DFT results

Crystal; Symmetry; Theory; Result; measured
C49-TiSi2; -; r2SCAN; "plasma frequency 3.3 eV; root-mean-square Fermi velocity 0.49 ×10⁶ m/s; N_↑(E_F) + N_↓(E_F) 0.25 per eV per atom; electron-phonon coupling strength 0.20; transport e-ph coupling strength (λ_tr) 0.19; phonon energy ħω where cumulative λ_tr(ω) reaches λ_tr/2 37 meV"; TiSi2 (Fddd): plasma energy 4.2 eV (Drude fit to optical constants)
SrY2Se3; P-3m1; r2SCAN; "plasma frequency 3.1 eV; root-mean-square Fermi velocity 0.51 ×10⁶ m/s; N_↑(E_F) + N_↓(E_F) 0.36 per eV per atom; electron-phonon coupling strength 0.48; transport e-ph coupling strength (λ_tr) 0.62; phonon energy ħω where cumulative λ_tr(ω) reaches λ_tr/2 11 meV"; -
TaW7; P4/mmm; PBEsol with spin–orbit coupling; "plasma frequency 6.0 eV; root-mean-square Fermi velocity 0.79 ×10⁶ m/s; logarithmic moment ω_ln of the Eliashberg function 19 meV; Allen–Dynes root-mean-square phonon frequency ω_2 20 meV; electron-phonon coupling constant λ times mean square phonon energy 78 meV²; phonon energy at 50% of the integrated e-ph coupling strength λ 20 meV"; -
SrMg12; I4/mmm; r2SCAN; "plasma frequency 4.4 eV; root-mean-square Fermi velocity 0.71 ×10⁶ m/s; logarithmic moment ω_ln of the Eliashberg function 18 meV; Allen–Dynes root-mean-square phonon frequency ω_2 21 meV; electron-phonon coupling constant λ times mean square phonon energy 100 meV²; phonon energy at 50% of the integrated e-ph coupling strength λ 19 meV"; -